First-principles data

formula	symmetry	case	theory	theoretical band gap [eV]	lab value
AgBiO$_{2}$	P2$_{1}$/m, No. 11	-	HSE06 hybrid DFT	2.58	-
Hf$_{3}$CoIrCuInSb$_{2}$	P3m1, No. 156	-	HSE06 hybrid DFT	0.92	-
InSnF$_{3}$	Cm, No. 8	-	HSE06 hybrid DFT	2.47	-
Ag$_{2}$P$_{2}$O$_{7}$	C2/m, No. 12	-	HSE06 hybrid DFT	2.09	-
HfO$_{2}$	Fm-3m, No. 225	at the lattice parameters of NpO$_{2}$	HSE06 hybrid DFT	4.78	unstrained HfO2 (phase not stated): band gap 5.9 eV
MoNiSi	Pnma, No. 62	-	r2SCAN meta-GGA	0.00	-
MnSe$_{2}$	R-3m, No. 166	-	r2SCAN+rVV10	0.00	-
Cs$_{3}$VOF$_{5}$	I4mm, No. 107	-	r2SCAN+U	2.31	-
Ruddlesden–Popper Sr3Ti2O7	I4/mmm	-1.5% biaxial strain in the (110) plane	HSE06 hybrid DFT	3.41	unstrained Sr3Ti2O7 (I4/mmm): band gap 3.44 eV (powder, 295 K, diffuse reflectance)
Cs$_{2}$YAgBr$_{6}$	Fm-3m, No. 225	-	HSE06 hybrid DFT	4.59	-
MgLaNO	Pmc2$_{1}$, No. 26	-	DD-RSH-CAM	2.48	-
Ca$_{3}$La$_{3}$AsP$_{2}$S$_{3}$	Cm, No. 8	-	HISS	1.64	-
Ag$_{2}$BeSiSe$_{4}$	Pc, No. 7	-	HSE06 hybrid DFT	2.53	-
Na$_{2}$PbI$_{4}$	Cmmm, No. 65	-	HSE06 hybrid DFT	3.60	-
Sr$_{5}$Bi$_{3}$O$_{12}$	P-1, No. 2	-	r2SCAN meta-GGA	0.00	-
Li$_{3}$LuO$_{3}$	R-3, No. 148	-	HSE06 hybrid DFT	6.30	-